Simulation summary

| crystal | symmetry | case | functional | remark | result | measured |
|---|---|---|---|---|---|---|
| C<sub>22</sub>H<sub>24</sub>N<sub>2</sub>O<sub>8</sub> | No. 2 | - | r²SCAN+rVV10 shifted to the HSE06 gap | - | refractive index at long wavelengths 1.78; electronic permittivity 3.17; refractive index at 589 nm 1.88; birefringence at long wavelengths 0.546; birefringence at 589 nm 0.686; onset of direct absorption at 1 per μm 2.69 eV | - |
| Am<sub>4</sub>Cr<sub>3</sub>MgO<sub>12</sub> | No. 2 | - | r²SCAN+U | - | sizes of spin moments (with spin-orbit coupling, Cr) 2.34 μB; sizes of spin moments (with spin-orbit coupling, Am) 5.08 μB; net spin moment (with spin-orbit coupling) 25.38 μB per formula unit | - |
| Sn<sub>3</sub>Pd<sub>2</sub>IrLa<sub>3</sub> | No. 189 | - | r²SCAN | metallic, and in good metals electrons carry most of the heat | bulk over shear modulus 2.15; longitudinal sound speed 4.11 km/s; transverse sound speed 2.20 km/s; mean sound speed 2.46 km/s; Debye temperature 255 K; minimum lattice thermal conductivity 0.57 W/(m K) | - |
| RhPdO<sub>2</sub> | No. 166 | - | r²SCAN | - | plasma energy (a) 4.1 eV; plasma energy (c) 0.25 eV | - |
| In<sub>4</sub>AuPdEu<sub>2</sub> | No. 38 | - | r²SCAN | - | mean Bader basin volume (Eu) 21.2 Å³; mean Bader basin volume (Pd) 23.9 Å³; mean Bader basin volume (Au) 27.1 Å³; mean Bader basin volume (In) 24.9 Å³ | - |
| stannite-type GaZn<sub>2</sub>CuSe<sub>4</sub> | - | copper antisite on the zinc site | HSE06 | - | transition level above valence band (0/-1) 0.41 eV; transition level below conduction band (0/-1) 1.39 eV | - |
| Co<sub>2</sub>NbB<sub>4</sub> | No. 71 | fixed CrCo<sub>2</sub>B<sub>4</sub> cell | r²SCAN | - | density of states within about 0.2 eV of the Fermi level 0.215 states/eV per atom; shear modulus (Hill average) 275.9 GPa; Young's modulus (Hill average) 691.1 GPa; Poisson's ratio (Hill average) 0.252; longitudinal speed of sound in a polycrystal 10.19 km/s; transverse speed of sound in a polycrystal 5.865 km/s | - |
| Cu<sub>3</sub>AgS<sub>3</sub> | No. 148 | - | r²SCAN | - | reflectance (450 nm) 15 %; reflectance (550 nm) 14 %; reflectance (633 nm) 22 %; reflectance (650 nm) 37 % | - |
| HfPdAg | C2/m | - | r²SCAN | - | states at the Fermi level per eV per atom of its element (Hf 5d) 0.55; states at the Fermi level per eV per atom of its element (Pd 4d) 0.090; states at the Fermi level per eV per atom of its element (Ag 4d) 0.031 | - |
| SnCuAsS<sub>4</sub> | No. 74 | p-type transport | HSE06 + SOC | - | Seebeck coefficient at 900 K (doping 1e+18 per cm³) -58 μV/K; Seebeck coefficient at 900 K (doping 1e+19 per cm³) 432 μV/K; Seebeck coefficient at 900 K (doping 1e+20 per cm³) 346 μV/K; Seebeck coefficient at 900 K (doping 1e+21 per cm³) 157 μV/K | - |
| Al<sub>2</sub>Ge<sub>2</sub>O<sub>7</sub> | No. 15 | - | r²SCAN | - | strongest Raman line 399 cm-1; strongest Raman line percent of area 17; strongest Raman line efficiency 38 ×10⁻⁹ per cm per sr; total Raman efficiency 220 ×10⁻⁹ per cm per sr; mean electronic permittivity 2.96 | - |
| PdSc | No. 62 | - | r²SCAN | - | volume 18 Å³/atom | PdSc (Pm-3m): volume = 17.69 Å³/atom (diffraction) |
| AgNiS<sub>2</sub>O<sub>8</sub>(010) surface | No. 2 | terminated by O (out of SO), with S (out of SO) and O beneath | r²SCAN | - | work function 8.5 eV | - |
| Zn<sub>2</sub>TeSe | No. 160 | hydrogen in an interstitial position, under the most favorable growth conditions for the defect | r²SCAN+rVV10 with HSE06 band edges | - | formation energy with Fermi level in mid gap 2.20 eV | - |
| HoK<sub>3</sub>Si<sub>3</sub>O<sub>9</sub> | No. 31 | - | HSE06 | 4f levels left out | theoretical least direct gap 5.49 eV | - |
| FeTiZr | No. 74 | - | r²SCAN | - | elastic constant (C44) 61.9 GPa; elastic constant (C55) 35.1 GPa; elastic constant (C66) 54.9 GPa | - |
| Rb<sub>2</sub>SHI | No. 11 | - | r²SCAN+rVV10 | - | mean Bader charge (Rb) 0.82 e; mean Bader charge (H) -0.11 e; mean Bader charge (S) -0.72 e; mean Bader charge (I) -0.81 e | - |
| Li<sub>13</sub>Si<sub>4</sub> | No. 55 | - | r²SCAN | - | energy of formation -0.3 eV/atom | formation enthalpy = -417 kJ/mol (at 298 K, from hydrogen sorption equilibria) |
| β-gallia-type gallium oxide (010)/tin(100) interface | - | - | r²SCAN+rVV10 | this method failed a lab check: a work of adhesion's change between two substrates | work of separation 1.18 J/m²; work of adhesion (at most twice the metal's surface energy) 1.18 J/m²; contact angle 9.60 degrees | - |
| CuCo<sub>3</sub>W<sub>2</sub> | No. 166 | - | PBEsol | - | elastic constant C13 188.2 GPa; elastic constant C33 472.0 GPa; elastic constant C44 130.2 GPa; largest spin moment on one atom 0.387 μB; Poisson's ratio (Hill average) 0.291; longitudinal speed of sound in a polycrystal 5.829 km/s | - |
| MoTa<sub>4</sub>Ti | No. 12 | +0.75% axial strain in the [100] direction | PET-OMat-S (machine-learned potential) | - | lowest optical phonon at the zone centre (negative if imaginary) 96.60 cm⁻¹ | - |
| Cu2NiIrO6 | R3 | - | HSE06 | - | sizes of the largest moments within atomic spheres (Ni) 1.68 μB; sizes of the largest moments within atomic spheres (Cu) 1.00 μB; sizes of the largest moments within atomic spheres (Ir) 0.60 μB | - |
| NdSr<sub>2</sub>SbO<sub>6</sub>(010) surface | No. 14 | O-terminated, with O and SrO beneath | r²SCAN | - | outer atoms move out from slab middle (O) -0.41 Å | - |
| Mg2ZrPt3 | P-3m1 | Cd substituting for Mg (site 3 of 3), 1 in 12 | vdW-DF2 | doubtful: it includes the strain energy of another functional's geometry | substitution energy 1.4 eV | - |
| Ca<sub>2</sub>SSe | No. 123 | - | PBEsol | - | lowest optical phonon at the zone centre (negative if imaginary) 98.26 cm⁻¹; mean electronic relative permittivity 5.522; mean lattice thermal conductivity at 300 K 12.67 W/(m K); lattice thermal conductivity across the c axis at 300 K 13.41 W/(m K); lattice thermal conductivity along the c axis at 300 K 11.19 W/(m K); mean lattice thermal conductivity at 300 K with a single isotope of each element 13.33 W/(m K) | - |
| Hg2Zn3S4Se | R3m | - | Stillinger-Weber (force field) | - | volume 22 Å³/atom | - |
| Ti<sub>3</sub>ZrBa<sub>4</sub>O<sub>12</sub> | No. 107 | - | r²SCAN | - | percent change of axes for 1 percent of volume (a) 0.24; percent change of axes for 1 percent of volume (c) 0.52 | - |
| Bi<sub>2</sub>Gd<sub>2</sub>O<sub>7</sub> | No. 227 | - | HSE06 | - | theoretical band gap 0.0 eV | - |
| ZnCuZr<sub>6</sub> | No. 200 | - | r²SCAN | - | plasma frequency 3.80 eV; rms Fermi velocity 3.22 ×10⁵ m/s; resistivity times mean free path 12.9 ×10⁻¹⁶ Ω m²; spin polarisation of current -1 % | - |
| AlZn<sub>3</sub>PS<sub>3</sub> | No. 38 | temperature: 300 | r²SCAN | - | lattice thermal conductivity in its best direction at 300 K by the Boltzmann equation in r2SCAN 18.42 W/(m K); mean lattice thermal conductivity with one isotope of each element at 300 K by the Boltzmann equation in r2SCAN 17.30 W/(m K); share of the heat-carrying phonons' scattering that is by four-phonon collisions at 300 K by the Boltzmann equation in r2SCAN 9.9 %; free path beyond which half of the heat is carried at 300 K by the Boltzmann equation in r2SCAN 298.8 nm; lattice thermal conductivity along a at 300 K by the Boltzmann equation in r2SCAN 18.42 W/(m K); lattice thermal conductivity along b at 300 K by the Boltzmann equation in r2SCAN 16.13 W/(m K) | - |
| Hg<sub>2</sub>PbCs<sub>2</sub>Te<sub>4</sub> | No. 12 | - | r²SCAN+rVV10 | - | theoretical least direct gap with spin-orbit coupling 0.64 eV | - |
| ScAl(BO3)2 | R-3 | at 600 K | r²SCAN | - | frequency below which heat is carried in 100 nm grains (50%) 160 cm-1; frequency below which heat is carried in 100 nm grains (90%) 378 cm-1 | - |